orthorhombic GaAu5Mn (Cmcm, #63) was studied in r2SCAN + SOC, where its magnetic anisotropy constant equals 0.57 MJ/m³ and its magnetic anisotropy energy equals 0.44 meV per magnetic atom.

PbLuCuS3 (Cmcm) was studied in r2SCAN, where its theoretical least direct gap equals 1.96 eV and its theoretical band gap with spin-orbit coupling equals 1.33 eV.

Within r2SCAN+rVV10 with HSE06 band edges, tetragonal Si3Ge(112) [diamond structure (110)] on top of tetragonal CuGaS2(110) (remark: not checked against measurements) is found to have a valence offset (film less substrate) of 1.20 eV.

Within r2SCAN, rhombohedral Au6SrSi (R-3m, #166) is found to have a states at Fermi level with spin-orbit coupling of 0.40 per eV per atom.

Within PET-OMat-S (machine-learned potential), Co4PdAl5 (P4/mmm) (remark: without LO-TO splitting) is found to have a top optical phonon of 389 cm⁻¹.

Within r2SCAN+rVV10, SrMn2Sb2 (P-3m1) is found to have an electrons per atom (filled shells, Mn 3d) of 5.4, a band centre from the valence band top (filled shells, Mn 3d) of -3.72 eV, an electrons per atom (filled shells, Sb 5s) of 1.7, a band centre from the valence band top (filled shells, Sb 5s) of -9.60 eV, an electrons per atom (filled shells, Sb 5p) of 4.6 and a band centre from the valence band top (filled shells, Sb 5p) of -2.62 eV.

P-type carriers in cubic TaInSr2O6 (Fm-3m, #225) was studied in r2SCAN + SOC, where its highest power factor over relaxation time (300 K) equals 35 ×10¹⁰ W/(m K² s), its highest power factor over relaxation time (600 K) equals 73 ×10¹⁰ W/(m K² s) and its highest power factor over relaxation time (900 K) equals 89 ×10¹⁰ W/(m K² s).

Pnma CaZrO3(010) on F-43m GaP(110) was studied in r2SCAN+rVV10 with HSE06 band edges, where its valence offset (film less substrate) equals -3.13 eV and its conduction offset (film less substrate) equals 0.29 eV.

Within r2SCAN+U, Sr3Fe2VO9 (P-3m1) is found to have a field gradient Vzz (Fe) of -1.39 ×10²¹ V/m², a field gradient's asymmetry (Fe) of 0.46, a field gradient Vzz (V) of 0.60 ×10²¹ V/m², a field gradient's asymmetry (V) of 0.11, a quadrupole coupling size (V) of 0.758 MHz and a highest NQR line (V) of 0.162 MHz.

C10H17Cl5ORuS2 (P-1) was studied in r2SCAN, where its r2SCAN gap without the coupling equals 2.83 eV.

tetragonal NiScBN (P4/nmm, #129) was studied in r2SCAN, where its interband ε2 (0.5 eV) equals 18, its interband ε2 (0.75 eV) equals 8.7, its interband ε2 (1 eV) equals 6.6, its interband ε2 (1.25 eV) equals 11, its interband ε2 (1.5 eV) equals 12 and its interband ε2 (2 eV) equals 7.1.

Within r2SCAN+rVV10, RbGdCdTe3 (Cmcm) is found to have a distance to the next valence band of its spin of 0.05 eV.

Within dielectric-dependent PBE0, amorphous Hf0.6Ga0.4O1.8 on GaN (remark: a learned potential made the glass) is found to have a theoretical insulator gap of 5.774 eV.

hexagonal Zn3Pt2Ba (P6/mmm, #191) was studied in r2SCAN, where its absorption of a small sphere in water (400 to 700 nm) equals 29 μm²/μm³ and its absorption of a small sphere in water (700 to 1350 nm) equals 4.9 μm²/μm³.

Within HSE12, trigonal magnesium niobate (P-31m, #162) (in the MgV2O6 lattice) is found to have a theoretical band gap of 5.10 eV. When unstrained MgNb2O6 (Pbcn) is measured, the optical gap is 4.2 eV (single crystal, 15 K, optical absorption edge).

Within HSE06 + SOC, orthorhombic Cd2HgSe2S (Cmc21, #36) is found to have a undoped conductivity over relaxation time (600 K) of 7.7e-05 ×10¹⁸ per Ω m s and a undoped conductivity over relaxation time (900 K) of 0.0053 ×10¹⁸ per Ω m s.

Within r2SCAN, orthorhombic SnPd3O6 (Cmmm, #65) is found to have a field gradient Vzz (Sn) of 7.34 ×10²¹ V/m² and a field gradient's asymmetry (Sn) of 0.65.

Within HSE06+D3(BJ), PtTaS2Se2 (C2/m) (on the lattice of HfTaS2Se2) is found to have a density of states within about 0.2 eV of the Fermi level of 0.330 states/eV per atom.

Within r2SCAN, rhombohedral CuPd4Sc3 (R-3m, #166) is found to have an absorption of a small sphere in water (400 to 700 nm) of 24 μm²/μm³ and an absorption of a small sphere in water (700 to 1350 nm) of 7.9 μm²/μm³.

Ba2RhIrN2 (Pmmm) was studied in r2SCAN, where its elastic constant (C44) equals 29.0 GPa, its elastic constant (C55) equals 29.5 GPa and its elastic constant (C66) equals 22.5 GPa.

Within r2SCAN with HSE06 band edges, the H_i defect in orthorhombic VBiCa2O6 (Cmc21, #36) (remark: further charges may be stable) is found to have a transition level above valence band (+1/-1) of 2.89 eV and a transition level below conduction band (+1/-1) of 1.32 eV.

Within r2SCAN, hexagonal NbTa3S6 (P6322, #182) is found to have a field gradient Vzz (Nb) of 0.39 ×10²¹ V/m², a field gradient's asymmetry (Nb) of 0.00, a quadrupole coupling size (Nb) of 2.99 MHz, a highest NQR line (Nb) of 0.499 MHz, a field gradient Vzz (S) of 2.11 ×10²¹ V/m² and a field gradient's asymmetry (S) of 0.17.

Within PBEsol, orthorhombic V2TiC2 (Immm, #71) is found to have a density of 5.33 g/cm³, an energy above competing phases of 6 meV/atom and a states at Fermi level of 0.38 per eV per atom.

Within r2SCAN, monoclinic Sn3Pd4Si (Pm, #6) is found to have an electrons per atom (filled shells, Pd 4d) of 9.3, a band centre from the Fermi level (filled shells, Pd 4d) of -3.88 eV, an electrons per atom (filled shells, Sn 5s) of 1.5, a band centre from the Fermi level (filled shells, Sn 5s) of -7.67 eV, an electrons per atom (filled shells, Sn 5p) of 2.5 and a band centre from the Fermi level (filled shells, Sn 5p) of -3.63 eV.